{"compound": "antifluorite Li2Se", "system": "-0.8% uniaxial strain along [001]", "method": "r2SCAN meta-GGA", "volume [Å³/atom]": 18, "experiment": "unstrained Li2Se (Fm-3m): volume 18.05 Å³/atom (diffraction)"}
{"compound": "NbSiAs", "space_group": "P4/nmm", "method": "DFT (PBE)", "volume [Å³/atom]": 16, "experiment": "volume 16.04 Å³/atom (diffraction)"}
{"compound": "ScB3Sb4", "space_group": "Imm2", "system": "at 3 GPa", "method": "rVV10", "volume [Å³/atom]": 21}
{"compound": "InTi2C MAX phase", "system": "at 2.5 GPa", "method": "DFT (PBEsol)", "volume [Å³/atom]": 14}